First-principles data

[r²SCAN] LaTaN2O in Fmmm, -1.5% uniaxial strain along [100]: maximum first-shell O–neighbour separation r_max = 2.015 Å, average strain perpendicular to the loading direction = 0.313 %
[r²SCAN] Ni4Pt5 in P1: V/N = 13.6 Å3/atom
[r²SCAN] Sc2RhGe3 in Cm: ρλ product along the least favorable axis = 23.5 ×10⁻¹⁶ Ω m²
[r2SCAN+rVV10] SrAg2SnSe2S2 in C2: Pugh ratio (K/G) = 2.90, longitudinal speed of sound = 3.40 km/s, shear sound velocity = 1.65 km/s, Debye velocity = 1.85 km/s, Debye temperature = 189 K, lower limit of lattice thermal conductivity = 0.44 W/mK
[GW (G0W0 from r2SCAN)] Be2Si2As3P in C2: theoretical minimum direct band gap = 1.95 eV, Z_VBM = 0.79, Z_CBM = 0.80, theoretical band gap including spin-orbit coupling = 1.81 eV, theoretical lowest direct bandgap including spin-orbit interaction = 1.88 eV
[r2SCAN+U+rVV10 shifted to the HSE06 gap] RbHgFe2Cl8 in C2/m: theoretical E_onset − Eg = 0.50 eV, direct optical absorption onset E_onset at 10 μm⁻¹ = 1.57 eV
[r²SCAN] C6H8N4 in Pna21: V/N = 8.6 Å3/atom [observed: volume = 8.45 Å³/atom (100 K, diffraction)]
[r²SCAN] Nb11W in Immm (remark: metallic, and in good metals electrons carry most of the heat): Pugh ratio (K/G) = 6.73, longitudinal speed of sound = 4.84 km/s, shear sound velocity = 1.70 km/s, Debye velocity = 1.94 km/s, Debye temperature = 221 K, lower limit of lattice thermal conductivity = 0.67 W/mK
[RS-DDH] strontium indium sulfide in I422: theoretical minimum direct band gap = 3.669 eV
[r²SCAN] TiAu4In in Pmmm: theoretical band gap = 0.00 eV
[r²SCAN] Dy3Zn11 in Immm: reflectance at a wavelength of 450 nm = 58 %, reflectance at a wavelength of 550 nm = 55 %, reflectance at a wavelength of 633 nm = 63 %, reflectance at a wavelength of 650 nm = 64 %
[r2SCAN shifted to the HSE06 gap with spin–orbit coupling] 6H-CdI2 in P-3m1: direct optical absorption onset E_onset at 1 μm⁻¹ = 3.36 eV, theoretical E_onset − Eg = 0.52 eV, direct optical absorption onset E_onset at 10 μm⁻¹ = 3.92 eV, coefficient of direct absorption for 589 nm light = 0.00 per μm, limiting efficiency of a 0.5-micrometre-thick solar cell based on the direct absorption spectrum = 2.0 %
[r²SCAN] Zr3FeAl3Ge2 in P-62m: ⟨V_Bader⟩(Zr) = 15.3 Å³, ⟨V_Bader⟩(Fe) = 24.9 Å³, ⟨V_Bader⟩(Al) = 10.0 Å³, ⟨V_Bader⟩(Ge) = 26.2 Å³
[r2SCAN+rVV10] La4Sb2N in I4/mmm: magnitude of the La spin magnetic moment with spin-orbit coupling = 0.12 Bohr magnetons, total spin magnetic moment with spin-orbit coupling = 1.70 μB per formula unit
[WC] PbSn3TeSe3 in Amm2 (remark: doubtful: it includes the strain energy of another functional's geometry): formation energy per atom = -0.40 eV atom⁻¹
[r²SCAN] LiTl3Zr3S8 in R-3m: hole effective mass in the ab plane = 1.1 mₑ, hole effective mass along the c axis = 0.18 mₑ
[r²SCAN] D019 YMg3 in P63/mmc: plasma frequency ωp = 3.69 eV, Fermi velocity vF (rms) = 4.03 ×10⁵ m/s, ρ0λ product = 16.3 ×10⁻¹⁶ Ω m², ωp,min = 3.57 eV, maximum Drude plasma frequency = 3.74 eV, best-axis ρλ = 16.3 ×10⁻¹⁶ Ω m²
[GGA-PBEsol] MoWB2O8 in P-4, 2/2 superlattice: formation energy per atom = -1.95 eV atom⁻¹
[r²SCAN] Sc2ZrAg in Imm2: formation energy per atom = -0.05 eV atom⁻¹
[r²SCAN] MoCu in Pmma: ρ = 9.732 g/cc, ⟨dNN⟩ = 2.600 Å, cell parameter a = 4.361 Å, lattice parameter b = 2.626 Å, c lattice constant = 4.753 Å, avg. NN distance at the Cu site (12 neighbors) = 2.678 Å
[r²SCAN] Ti2SiN in P63/mmc: imaginary dielectric function ε2 (interband only) at 3 eV = 16, imaginary dielectric function ε2 (interband only) at 5 eV = 9.8
[HSE06 with spin–orbit coupling] BiTeS in C2/m, electrons as charge carriers: max. power factor/τ (T = 300 K) = 33 ×10¹⁰ W/(m K² s), max. power factor/τ (T = 600 K) = 76 ×10¹⁰ W/(m K² s), max. power factor/τ (T = 900 K) = 99 ×10¹⁰ W/(m K² s)
[HSE] CdZn3O4 in Pmn21, V_Cd defect: (2+/+) defect level above the top of the valence band = 0.40 eV, (2+/+) defect level below the bottom of the conduction band = 1.58 eV, (+/-) defect level above the top of the valence band = 0.60 eV, (+/-) defect level below the bottom of the conduction band = 1.39 eV, (-/2-) defect level above the top of the valence band = 1.07 eV, (-/2-) defect level below the bottom of the conduction band = 0.91 eV
[r²SCAN] ScNiGe in Pnma: unscreened plasma frequency ωp from the r²SCAN functional = 3.56 eV, Drude relaxation time at 300 K = 11.5 fs, temperature coefficient of resistivity (TCR) due to electron-phonon scattering at 300 K = 0.365 % per K, ratio of the largest to the smallest principal resistivity = 2.36, electrical resistivity due to phonon scattering at 300 K along the least resistive direction = 21.58 μΩ-cm